Pd3Al2GaO6 in C2/m, no. 12
functional: PBEsol+DMFT
electronic heat capacity coefficient γ: 4.28 mJ/(mol K²)

ReVS3Te in P3m1, no. 156
functional: PBEsol+DMFT
electronic heat capacity coefficient γ: 27.288 mJ/(mol K²)

CaCo2Sn2 in I4/mmm, no. 139, (100) face, d_slab = 4.2 Å
functional: PBEsol+DMFT
electronic heat capacity coefficient γ: 59.70 mJ/(mol K²)

Sc2IrCo in Fm-3m, (110) surface, 4.4 Å film
functional: PBEsol+DMFT
electronic heat capacity coefficient γ: 6.972 mJ/(mol K²)

Cu3Nb2S8 in P-3m1, no. 164
functional: PBEsol+DMFT
electronic heat capacity coefficient γ: 26.39 mJ/(mol K²)

La4RhZn3 in Pmm2, no. 25
functional: PBEsol+DMFT
electronic heat capacity coefficient γ: 16.896 mJ/(mol K²)

NbNi4P2 in P42/mnm, no. 136, (001) face, d_slab = 3.5 Å
functional: PBEsol+DMFT
electronic heat capacity coefficient γ: 24.738 mJ/(mol K²)

MgNi5As2 in C2/m, no. 12
functional: PBEsol+DMFT
electronic heat capacity coefficient γ: 18.320 mJ/(mol K²)

CrFe2Ni in P4/mmm, no. 123, under 2.5 GPa pressure
functional: PBEsol+DMFT
electronic heat capacity coefficient γ: 34.944 mJ/(mol K²)

Ru2Pt in C2/c, no. 15
functional: PBEsol+DMFT
electronic heat capacity coefficient γ: 9.321 mJ/(mol K²)

AlB2-type vanadium diboride (VB2) in P6/mmm, no. 191, (10-11) face, d_slab = 15.6 Å
functional: PBEsol+DMFT
electronic heat capacity coefficient γ: 2.871 mJ/(mol K²)

CuCo2Ni2 in C2/m, no. 12
functional: PBEsol+DMFT
electronic heat capacity coefficient γ: 68.30 mJ/(mol K²)

ZrCo2Al in P4/mmm, no. 123, P4/mmm site ordering, fraction of unlike pairs = 67%
functional: PBEsol+DMFT
electronic heat capacity coefficient γ: 15.120 mJ/(mol K²)

molybdenum phosphide (MoP) in P-6m2, no. 187, [0001]–[11-20] shear strain: +4.5%
functional: PBEsol+DMFT
electronic heat capacity coefficient γ: 1.998 mJ/(mol K²)
observed: MoP (P-6m2): Sommerfeld coefficient 2.38 mJ/(mol K²) (from the heat capacity, on a single crystal)

Cr4CN in I-4m2, no. 119
functional: PBEsol+DMFT
electronic heat capacity coefficient γ: 20.478 mJ/(mol K²)

Y2Rh3Si in P63/mmc, no. 194
functional: PBEsol+DMFT
electronic heat capacity coefficient γ: 11.190 mJ/(mol K²)

ordered RuGe0.5Sn0.5 in P4/mmm, no. 123
functional: PBEsol+DMFT
electronic heat capacity coefficient γ: 1.040 mJ/(mol K²)

TaRuGe in P-6m2
functional: PBEsol+DMFT
electronic heat capacity coefficient γ: 3.372 mJ/(mol K²)

TaRhPt in P63/mmc, no. 194
functional: PBEsol+DMFT
electronic heat capacity coefficient γ: 4.860 mJ/(mol K²)

Co2SSe2 in R-3m, no. 166
functional: PBEsol+DMFT
electronic heat capacity coefficient γ: 15.535 mJ/(mol K²)

ScPd2Ga4 in R-3m, no. 166
functional: PBEsol+DMFT
electronic heat capacity coefficient γ: 6.041 mJ/(mol K²)

Fe2Co2Al3Si in P4/mmm, no. 123, [001] axis strained by +2%, remaining dimensions unchanged
functional: PBEsol+DMFT
electronic heat capacity coefficient γ: 31.544 mJ/(mol K²)

CoPt in R-3m, no. 166, under 10 GPa pressure
functional: PBEsol+DMFT
electronic heat capacity coefficient γ: 39.50 mJ/(mol K²)

Ni2Cd3 in P-3m1, no. 164, lattice parameters set to Pd2Cd3 values
functional: PBEsol+DMFT
electronic heat capacity coefficient γ: 11.365 mJ/(mol K²)